First-principles data

- hexagonal IrTa3S6 (space group P6_3/mcm), nonmagnetic calculation: r2SCAN volume 17.2 Å³ per atom
- Ca2ThO4 (space group Pbam): r²SCAN+rVV10 volume 14.9 Å³ per atom
- hexagonal NaSrP (space group P-62m): r2SCAN volume 25.4 Å³ per atom
- triclinic Cs2LiNbS4 (space group P-1): PBE volume 32.6 Å³ per atom [expt.: volume 30.37 Å³/atom (diffraction)]
- Th2N2Se (space group P-3m1): r2SCAN volume 20.3 Å³ per atom
- tetragonal AlVSi2S2 (space group P4mm): PBE volume 14.9 Å³ per atom
- calcite-type ScBO3 (space group R-3c): r2SCAN volume 10.0 Å³ per atom [expt.: volume 9.93 Å³/atom (diffraction)]
- orthorhombic phosphorus oxynitride (space group Pna2_1): HSE06 volume 14.5 Å³ per atom
- FeSi-type OsSi (space group P213): PBEsol volume 13.3 Å³ per atom [expt.: volume 13.22 Å³/atom (diffraction)]
- monoclinic PtSnF8 (space group C2/c): r2SCAN volume 13.5 Å³ per atom
- LiMgPdSb (space group F-43m): r2SCAN volume 17.2 Å³ per atom
- tetragonal YRhH (space group P4/mmm): r2SCAN volume 14.4 Å³ per atom
- rhombohedral AlInN2 (space group R-3m): MACE-MPA-0 (machine-learned potential) volume 10.7 Å³ per atom
- cubic MgZr3Pd4 (space group Im-3m): r2SCAN volume 18.1 Å³ per atom
- monoclinic iridium disulfide (space group C2/m): r2SCAN volume 17.0 Å³ per atom [expt.: IrS2 (Pnma): volume 16.54 Å³/atom (diffraction)]
- β-lithium nitride, [1-100] axis strained uniaxially by -3%: PBEsol volume 8.3 Å³ per atom [expt.: unstrained Li3N (P6/mmm): volume 11.36 Å³/atom (diffraction)]